DFT results

## SnTi5 (No. 11)
r2SCAN results
bulk modulus: 108 GPa

## Nb3V(PO4)6 (P1)
r2SCAN+U results
bulk modulus: 72 GPa

## Co3Si (No. 194)
PBEsol results
bulk modulus: 275 GPa

## C4TiZr4 (No. 87)
PET-OMat-S (machine-learned potential) results
bulk modulus: 172 GPa

## Fe5Si3 (No. 141)
r2SCAN results
bulk modulus: 267 GPa
measured: Fe5Si3 (P63/mcm): bulk modulus 172 GPa (Synchrotron XRD to 96 GPa)

## Al2As5BIn2 (No. 160)
MACE-MPA-0 (machine-learned potential) results
bulk modulus: 65 GPa

## Cd2HgS3 (No. 9)
r2SCAN+rVV10 results
bulk modulus: 63 GPa

## NiRhSi2Y (No. 119)
r2SCAN results
bulk modulus: 153 GPa

## Al8Cr4Sc (No. 139)
r2SCAN results
bulk modulus: 98 GPa

## Ca3O12V5 (No. 15)
r2SCAN+U results
bulk modulus: 134 GPa

## Al3NiSc3Si2 (No. 189)
r2SCAN results
bulk modulus: 114 GPa

## B2MoO6 (No. 1)
r2SCAN results
bulk modulus: 34 GPa

## ordered Ba1.5Sr1.5BiN (No. 194)
r2SCAN+rVV10 results
bulk modulus: 39 GPa

## CaCoRhSi2 (No. 119)
r2SCAN results
bulk modulus: 126 GPa

## RbSrBr2Cl (Cmcm)
r2SCAN+rVV10 results
bulk modulus: 22 GPa

## Ca3TlN (Pm-3m)
r2SCAN results
bulk modulus: 53 GPa